Simulation summary

compound & symmetry & case & functional & remark & result & experiment \\
\hline
U3Si & I4/mcm & - & r²SCAN & - & density 16.28 g/cm³; mean distance to the nearest neighbour 2.860 Å; lattice constant a 5.955 Å; lattice constant c 8.539 Å; shortest distance from U to another atom 2.821 Å & density 15.6 g/cm³, a = 6.033, c = 8.69 Å (diffraction) \\
InO (indium monoxide) & I4/mmm, #139 & (001) surface, outermost layer In, subsurface 2 O & r²SCAN & - & filled surface states above valence top 0.55 eV; tensile surface stress averaged over directions -1.4 N/m & - \\
Rh7B3 & P63mc & - & r²SCAN & - & permittivity at 633 nm (ε1) -12; permittivity at 633 nm (ε2) 23 & - \\
Bi$_{3}$Y$_{2}$La$_{3}$ & P6$_{3}$/mcm, #193 & - & r2SCAN+rVV10 & - & bulk modulus 54 GPa & - \\
Ga$_{4}$Pd$_{2}$NiY & R$\bar{3}$m, #166 & - & r²SCAN & - & nearest neighbours (Pd–Ga) 2.51 Å; nearest neighbours (Ni–Ga) 2.52 Å; nearest neighbours (Y–Ga) 3.00 Å & - \\
In$_{2}$Hg$_{2}$Sr & I4/mmm, #139 & - & PET-OMat-S (machine-learned potential) & - & volume 28.6 Å³/atom & - \\
Ir$_{3}$RhCo$_{4}$ & C2/m, #12 & - & r²SCAN & - & states at Fermi level with spin-orbit coupling 1.06 per eV per atom; cohesive energy with spin-orbit coupling 5.31 eV/atom & - \\
LaBN & Cmcm, #63 & - & r²SCAN & - & field gradient Vzz (La) 11.7 ×10²¹ V/m²; field gradient's asymmetry (La) 0.19; quadrupole coupling size (La) 58.1 MHz; highest NQR line (La) 12.4 MHz; field gradient Vzz (B) -1.46 ×10²¹ V/m²; field gradient's asymmetry (B) 0.13 & - \\
MgZnSi2P4 & I-4 & holes & r2SCAN + SOC & - & Seebeck coefficient at 600 K (doping 1e+18 per cm³) 658 μV/K; Seebeck coefficient at 600 K (doping 1e+19 per cm³) 461 μV/K; Seebeck coefficient at 600 K (doping 1e+20 per cm³) 279 μV/K; Seebeck coefficient at 600 K (doping 1e+21 per cm³) 135 μV/K & - \\
NpRb$_{2}$Se$_{3}$ & C2/m, #12 & - & r2SCAN+rVV10 & - & shear modulus 17.2 GPa; Young's modulus 43.8 GPa; Poisson ratio 0.27; density 5.41 g/cm³; hydrostatic bulk modulus 31.7 GPa; universal anisotropy index 0.91 & - \\
CrRh2Ir & P4/mmm & - & r²SCAN & - & largest spin moment within a sphere 2.70 μB & - \\
Ba4CuAuAs2 & P4/mmm & 1 + 1 superlattice & mTASK & doubtful & mean electron effective mass 0.20 m_e & - \\
CdSnMg$_{2}$Se$_{4}$ & C2/m, #12 & under biaxial strain of +0.75% in the (010) plane & GW (G0W0 from PBEsol) & - & computed smallest direct gap 2.086 eV & - \\
Zn$_{2}$PdLa$_{8}$ & C2/m, #12 & - & r²SCAN & - & bulk modulus 37 GPa & - \\
amorphous Si53H37O10 at 1.941 g/cm³ & - & - & r²SCAN & a learned potential made the glass & static dielectric constant 8.505 & - \\
Al$_{6}$Ga$_{2}$Co & Immm, #71 & - & r²SCAN & - & field gradient Vzz (Co) -0.75 ×10²¹ V/m²; field gradient's asymmetry (Co) 0.35; quadrupole coupling size (Co) 7.64 MHz; highest NQR line (Co) 1.62 MHz; field gradient Vzz (Ga) 0.15 ×10²¹ V/m²; field gradient's asymmetry (Ga) 0.44 & - \\
Zn$_{3}$CuY & Cmcm, #63 & - & r²SCAN & - & states at the Fermi level per eV per atom of its element (Y 4d) 1.12; states at the Fermi level per eV per atom of its element (Cu 3d) 0.099; states at the Fermi level per eV per atom of its element (Zn 3d) 0.010 & - \\
Ni$_{12}$V$_{3}$Ti & P4/mmm, #123 & - & r²SCAN & - & density 8.54 g/cm³; energy above competing phases 13 meV/atom; cohesive energy 4.93 eV/atom; states at Fermi level 0.58 per eV per atom & - \\
ZrHg$_{2}$Tl$_{2}$I$_{6}$ & C2/m, #12 & - & r2SCAN+rVV10 & - & energy above hull 98 meV/atom; cohesive energy 2.58 eV/atom; density 6.28 g/cm³; formation energy with spin-orbit coupling -0.624 eV/atom & - \\
ordered LaIr$_{2}$In$_{0.5}$Ga$_{1.5}$ & P$\bar{4}$m2, #115 & - & r²SCAN & - & quadrupole coupling size (In) 59.9 MHz; highest NQR line (In) 9.99 MHz & - \\
EuZrS3 & Pnma & at 600 K & r²SCAN & - & frequency below which heat is carried (50%) 48 cm-1; frequency below which heat is carried (90%) 183 cm-1 & - \\
La8Zn & I4/mmm & - & r²SCAN & - & unscreened plasma energy of free electrons 3.38 eV; least unscreened plasma energy over polarisations 3.04 eV; lowest plasmon 9.65 eV; plasmonic quality −ε1/ε2 at 633 nm 0.87; sunlight absorbed by an opaque piece 25 %; daylight through a 10 nm film 19 % & - \\
Ga$_{2}$Sr$_{3}$As$_{4}$ & C2/m, #12 & - & PBEsol & - & density 5.043 g/cm³; mean distance to the nearest neighbour 2.651 Å; lattice constant a 13.89 Å; lattice constant b 4.181 Å; lattice constant c 9.659 Å; β of the conventional cell 124.5 ° & Ga2Sr3As4 (C2/c): density 4.847 g/cm³ (single crystal, 200 K, calculated from X-ray cell) \\
hcp cadmium & - & - & r²SCAN & without LO-TO splitting & highest zone-center phonon frequency 88 cm-1 & - \\